DFT results

sodium thallium calcium chloride (NaTlCa₂Cl₈) (P2/m, no. 10); r2SCAN+rVV10; electric field gradient V_zz at Ca: -1.15 ×10²¹ V/m²; Ca-site field-gradient asymmetry parameter: 0.98; unsigned quadrupole coupling constant (QCC) of Ca: 1.14 MHz; highest Ca NQR frequency: 0.218 MHz
r-BN (R3m); r2SCAN+rVV10 shifted to the HSE06 gap; long-wavelength limit of the optical refractive index n_∞: 1.94; high-frequency dielectric constant ε_∞: 3.76; optical constant n at 589 nm: 1.98; birefringence in the long-wavelength limit: 0.369; birefringence Δn at 589 nm: 0.399; Abbe number V_d: 35 [measured: BN (hexagonal layered (hBN), P63/mmc): size of the birefringence 0.9 (single crystal, at 250 nm, optically negative, imaging spectroscopic ellipsometry); BN (phase not stated): refractive index 2.14 (ceramic, at 1e+06 nm, at 300 GHz, partly sample-dependent), electronic permittivity 4.5]